spinel CuZr2S4, element: Cu
functional: PBEsol, harmonic
upper bound over lower bound of the lowest phononic bandgap from DFT-PBEsol (taken as 1 without a gap): 1.12
PBEsol zero-point energy: 39.7 meV/atom
phonon entropy at 298 K calculated with the PBEsol functional: 201.6 J/(mol K)
PBEsol copper phonon band center: 146 cm-1
average force constant of the Cu atoms from DFT-PBEsol: 95 N/m
Cu RMS thermal displacement per Cartesian direction at 0 K from PBEsol: 0.0467 Å

D019 Ti3Ga (space group P63/mmc)
functional: GGA-PBEsol
remark: doubtful: differences from other cells or methods may come from unequal k-meshes, smearings or other settings
molar heat capacity at constant pressure and 300 K: 93.04 J/(mol K)
S(298.15 K): 111.76 J/(mol K)

rock-salt CaTe (space group Fm-3m)
functional: PET-OMAD-S (machine-learned potential)
mean linear expansion coefficient α at room temperature: 13.74 10⁻⁶/K
Gruneisen gamma at room temperature: 1.311
molar heat capacity at constant pressure and 300 K: 49.00 J/(mol K)
S(298.15 K): 80.64 J/(mol K)
measured: standard entropy 80.8 J/(mol K) (298 K)

Zn(OH)2 (space group P2_1)
functional: r2SCAN+rVV10, harmonic, at constant volume
Cv (r2SCAN, harmonic, T = 298 K): 71.0 J/(mol K)
measured: Zn(OH)2 (P212121): heat capacity 17.3 cal/(mol K) (298 K)

antifluorite Be2C
functional: r2SCAN+rVV10, harmonic
ratio of upper to lower edge energy of the lowest-energy phonon gap with the r2SCAN meta-GGA (taken as 1 if gapless): 1
E_ZPE (r2SCAN): 116.6 meV/atom
entropy of lattice vibrations at 298 K at the r2SCAN level: 18.9 J/(mol K)
measured: standard entropy 16 J/(mol K) (CaF2 type, 298 K)

Zr5BeSn3 (space group P63/mcm)
functional: PBEsol, quasi-harmonic to first order, at constant pressure, with the electrons' part, if any
isobaric heat capacity Cp at room temperature (PBEsol): 215.1 J/(mol K)

Zn2TeSe (space group P-4m2)
functional: PET-OMAD-S (machine-learned potential)
mean linear expansion coefficient α at room temperature: 7.800 10⁻⁶/K
Gruneisen gamma at room temperature: 0.817
molar heat capacity at constant pressure and 300 K: 96.08 J/(mol K)
S(298.15 K): 155.88 J/(mol K)

LaFe2P2 (space group I4/mmm), double counting: fixed, kelvin: 600
functional: PBEsol+DMFT at 600 K with a fixed double counting, paramagnetic
paramagnetic DMFT band gap: 0.0 eV
effective mass enhancement from dynamical mean-field theory: 1.5
γ_DMFT per f.u.: 20.7 mJ/(mol K²)
maximum single-axis long-lived local moment of the paramagnetic phase from DMFT: 0.5 μB
maximum DMFT instantaneous local moment √⟨m_z²⟩: 1.85 μB
measured: LaFe2P2 (I4/mmm): band gap 0 eV (a metal, no gap), Sommerfeld coefficient 19.3 mJ/(mol K²) (by heat capacity, on a polycrystal)

C15 LaPt2 (space group Fd-3m)
functional: r2SCAN with the coupling to phonons
γ (r2SCAN): 2.57 mJ/(mol K²)
measured: Sommerfeld coefficient 1.17 mJ/(mol K²) (low-temperature heat capacity)

ThAl2 (space group P6/mmm)
functional: r2SCAN, harmonic
ratio of upper to lower edge energy of the lowest-energy phonon gap with the r2SCAN meta-GGA (taken as 1 if gapless): 1.36
E_ZPE (r2SCAN): 37.9 meV/atom
entropy of lattice vibrations at 298 K at the r2SCAN level: 92.4 J/(mol K)

NiSi (space group Pmmn)
functional: PET-MAD, harmonic (on a structure that the potential relaxed and DFT didn't)
first phononic band gap edge ratio from a machine-learned interatomic potential (upper/lower, 1 when there is no gap): 1.11
zero-point vibrational energy (ZPVE) from a machine-learning interatomic potential: 45.9 meV/atom
vibrational entropy at 298 K from a machine-learning potential: 49.0 J/(mol K)
harmonic vibrational heat capacity at T = 298 K using a machine-learning force field (MLFF): 43.8 J/(mol K)
measured: NiSi (Pnma): standard entropy 47.58 J/(mol K) (298.15 K, adiabatic calorimetry), heat capacity 10.9 cal/(mol K) (293 K)

CaAlAcO4 (space group I4mm)
functional: PBEsol, quasi-harmonic to first order, at constant pressure
isobaric heat capacity Cp at room temperature (PBEsol): 142.1 J/(mol K)